Calculated properties

Ti5Ir4Pt (P4/mmm); r2SCAN; calculated band gap with spin-orbit coupling 0.00 eV
hexagonal perovskite barium nickelate, -1% biaxial strain in the (0001) plane; PBEsol; volume 12.7 Å³ per atom [experimental value: unstrained BaNiO3 (P63/mmc): volume = 13.20 Å³/atom (diffraction)]
Mn5Sb(PO4)6 (P1); r²SCAN+U; elastic constant (C11) 201 GPa; elastic constant (C12) 113 GPa; elastic constant (C13) 97.5 GPa; elastic constant (C22) 200 GPa; elastic constant (C23) 94.3 GPa; elastic constant (C33) 190 GPa
Ti3Co4Ga (R-3m); r2SCAN; resistivity times mean free path along worst axis 31.4 ×10⁻¹⁶ Ω m²; spin polarisation of current 100 %
BaZnMoF$_7$ (P2$_1$/c); r2SCAN; volume 13.9 Å³ per atom
alpha-NiMoO4 (C2/m), In substituting for Ni (site 2 of 2), 1 in 4; r²SCAN+rVV10; net spin moment of the cell 5 μB; largest spin moment on one atom 1.668 μB
CrV$_2$O$_6$ (Pc); r²SCAN+U; mean electron effective mass 3.50 electron masses
KCrV$_2$O$_7$ (P2/c); r²SCAN+U; elastic constant (C11) 63.7 GPa; elastic constant (C12) 46.6 GPa; elastic constant (C13) 40.7 GPa; elastic constant (C22) 191 GPa; elastic constant (C23) 51.8 GPa; elastic constant (C33) 236 GPa